DFT results

With DFT (r2SCAN), we obtain for Ag<sub>2</sub>CdSiTeS<sub>3</sub> (space group Cm) a m<sub>e</sub>* of 0.20 m₀.
Calculations on Rb<sub>2</sub>BeSiO<sub>4</sub> (space group Fddd) with DFT (r2SCAN) yield a m<sub>e</sub>* of 0.45 m₀.
With DFT (PBEsol), we obtain for SrAg<sub>2</sub>S<sub>2</sub> (space group I4<sub>1</sub>/amd) (-0.75% strain applied along the [100] axis) a m<sub>e</sub>* of 0.23 m₀.
Calculations on BaGd2O4 (space group Pnma) with DFT (r2SCAN) yield a m<sub>e</sub>* of 0.74 m₀.
With r2SCAN+rVV10, we obtain for C13H16N2O6 (space group P-1) a m<sub>e</sub>* of 14.00 m₀.
With DFT-LDA, we obtain for SrTiO<sub>3</sub> (strontium titanate) (space group Amm2) a m<sub>e</sub>* of 0.56 m₀. Experiment gives SrTiO3 (Pm-3m) an electron mass of 1.5 mₑ (a cyclotron mass, at a low temperature, by quantum oscillations, on electron-doped single crystals).
With DFT (r2SCAN), we obtain for Al<sub>2</sub>SnO<sub>4</sub>F<sub>2</sub> (space group Pnma) a m<sub>e</sub>* of 0.45 m₀.
Calculations on BaCu<sub>3</sub>O<sub>4</sub> (space group Cmmm) with DFT (r2SCAN) yield a m<sub>e</sub>* of 1.10 m₀.